Computed values

Compound, Space group, System, Theory, Remark, Result, experiment
Y2Au2Ga, No. 65, -, r2SCAN+rVV10, -, density of states within about 0.2 eV of the Fermi level 0.510 states/eV per atom, -
ZrAlSi, No. 63, -, r2SCAN meta-GGA, -, shear modulus 75 GPa; Young's modulus 184 GPa, -
Ho5Tc2O12, No. 12, -, r2SCAN shifted to the HSE06 gap, -, refractive index at long wavelengths 2.52; electronic permittivity 6.35; refractive index at 589 nm 2.06; birefringence at long wavelengths 0.815; birefringence at 589 nm 0.378; onset of direct absorption at 1 per μm 1.32 eV, -
Ba3NdRu2O9, No. 176, -, r2SCAN meta-GGA, -, bulk over shear modulus 2.73; longitudinal sound speed 5.28 km/s; transverse sound speed 2.62 km/s; mean sound speed 2.94 km/s; Debye temperature 353 K; minimum lattice thermal conductivity 0.95 W/(m K), -
Nb4Ru5Ag, No. 12, -, DFT-LDA, doubtful: it includes the strain energy of another functional's geometry, formation energy -0.08 eV/atom, -
Tl2UPuBr8, No. 10, -, r2SCAN+U shifted to the HSE06 gap, -, computed onset above band gap 0.01 eV; direct absorption at 589 nm 0.37 per μm; efficiency of an ideal solar cell 0.5 μm thick by direct absorption 11.3 %, -
Au5Al4, No. 71, -, r2SCAN meta-GGA, -, states at Fermi level with spin-orbit coupling 0.21 per eV per atom, -
Ti5FeCo6, No. 71, -, r2SCAN meta-GGA, -, plasma frequency 3.14 eV; rms Fermi velocity 3.17 ×10⁵ m/s; resistivity times mean free path 17.2 ×10⁻¹⁶ Ω m²; lowest plasma frequency 2.90 eV; highest plasma frequency 3.40 eV; resistivity times mean free path along best axis 14.8 ×10⁻¹⁶ Ω m², -
FeCo5, C2/m, -, r2SCAN meta-GGA, -, plasma frequency 7.30 eV; rms Fermi velocity 5.51 ×10⁵ m/s; resistivity times mean free path 6.77 ×10⁻¹⁶ Ω m²; lowest plasma frequency 7.18 eV; highest plasma frequency 7.37 eV; resistivity times mean free path along best axis 6.13 ×10⁻¹⁶ Ω m², -
BaSr3Bi2O, I4mm, -, HSE06 with spin–orbit coupling, -, undoped Seebeck coefficient (600 K) 32 μV/K; undoped Seebeck coefficient (900 K) 13 μV/K, -
Ge3Bi2Te6, R3m, +1.5% uniaxial strain along [11-20], BEEF-vdW, -, density of states within about 0.4 eV of the Fermi level 0.232 states/eV per atom, -
Al3BP3Sb, No. 156, at 6 GPa, PET-OMat-S (machine-learned potential), without LO-TO splitting, highest zone-center phonon frequency 565 cm-1, -
Ba7Al10, No. 166, "(0001) surface, top layer Ba, then Al", r2SCAN meta-GGA, -, surface energy 0.38 J/m2, -
VCoIrZn, F-43m, -, r2SCAN meta-GGA, -, log moment slope with log volume 1.12; hydrostatic bulk modulus 224 GPa, -
Ba4Zr3O10, No. 139, -, r2SCAN meta-GGA, -, mean electron effective mass 0.57 m_e, -
Cr3Si-type Ti3Pt, -, at 4.5 GPa, DFT (PBEsol), -, lowest optical phonon at the zone centre (negative if imaginary) 121.7 cm⁻¹, -
Fe3CoP4, Pm, -, r2SCAN meta-GGA, -, plasma frequency 2.12 eV; rms Fermi velocity 3.30 ×10⁵ m/s; resistivity times mean free path 42.3 ×10⁻¹⁶ Ω m²; lowest plasma frequency 1.86 eV; highest plasma frequency 2.31 eV; resistivity times mean free path along best axis 38.5 ×10⁻¹⁶ Ω m², -
Co4Rh5Zn, No. 123, -, r2SCAN meta-GGA, -, density of states within about 0.2 eV of the Fermi level 0.783 states/eV per atom; spin polarisation near the Fermi level -52.90 %; largest spin moment on one atom 2.227 μB, -
MnTiVSe4, No. 8, at 300 K, r2SCAN meta-GGA, -, cubic forces at classical thermal displacements percent of harmonic 18; four phonon percent of heat carrying phonons scattering 6; tunnelling percent of conductivity 5, -
Ca2ZnSi2O7, P-421m, -, r2SCAN+rVV10, -, density 3.46 g/cm³; energy above competing phases 5 meV/atom; cohesive energy 6.01 eV/atom, density = 3.4 g/cm³ (hardystonite)
silicon carbide, No. 11, at 2.5 GPa, GFN1-xTB (tight binding), -, volume 11.1 Å³/atom, "SiC (27-layer polytype, R3m) at ambient pressure: volume = 10.34 Å³/atom (diffraction)"
Bi2HfF11, Ibam, -, r2SCAN meta-GGA, -, interband ε2 (3 eV) 0.31; interband ε2 (5 eV) 1.0, -
Sr2LuSbO6, No. 12, -, r2SCAN meta-GGA, -, nearest neighbours (Sb–O) 1.98 Å; nearest neighbours (Lu–O) 2.18 Å; nearest neighbours (Sr–O) 2.52 Å, -
HgSbF6, No. 132, -, HSE06 hybrid DFT, -, computed band gap 1.11 eV, -
Sc4MgPdCu2, No. 166, -, r2SCAN meta-GGA, -, "electrons per atom (filled shells, Sc 3d) 1.9; band centre from the Fermi level (filled shells, Sc 3d) -1.70 eV; electrons per atom (filled shells, Pd 4d) 9.3; band centre from the Fermi level (filled shells, Pd 4d) -3.86 eV; electrons per atom (filled shells, Cu 3d) 9.7; band centre from the Fermi level (filled shells, Cu 3d) -3.14 eV", -
Na4Sc3PaSe8, R-3m, -, r2SCAN meta-GGA, -, computed band gap with spin-orbit coupling 0.00 eV, -
MgZn4SeTe4, No. 160, -, HSE06 hybrid DFT, -, lowest optical phonon at the zone centre (negative if imaginary) 28.11 cm⁻¹, -
InSnSb, No. 160, -, r2SCAN+rVV10, -, permittivity at 633 nm (ε1) -20; permittivity at 633 nm (ε2) 30, -
NaHSO4·H2O, No. 9, -, r2SCAN meta-GGA, -, mean electron effective mass 0.55 m_e, -
SrYScTe4, No. 10, -, r2SCAN with spin–orbit coupling, "The undoped crystal's own electrons and holes change the coefficient by 10 μV/K or more up to 10¹⁸ per cm³ at 600 K and up to 10¹⁹ at 900 K, and the second set's often at heavier doping and lower temperature too. Those values hang on the gap, and on giving electrons and holes the same relaxation time. r2SCAN usually makes a gap too narrow. HSE06 gives these bands a gap of 0.73 eV", undoped Seebeck coefficient with scattering by density of states (300 K) 478 μV/K; undoped Seebeck coefficient with scattering by density of states (600 K) 248 μV/K; undoped Seebeck coefficient with scattering by density of states (900 K) 163 μV/K, -
La6GeSb2Te3, No. 12, -, r2SCAN+rVV10, -, resistivity times mean free path along worst axis 31.0 ×10⁻¹⁶ Ω m², -
Na2AgCl3, Immm, -1% biaxial strain in the (001) plane, DFT (PBEsol), -, lowest optical phonon at the zone centre (negative if imaginary) 57.34 cm⁻¹, -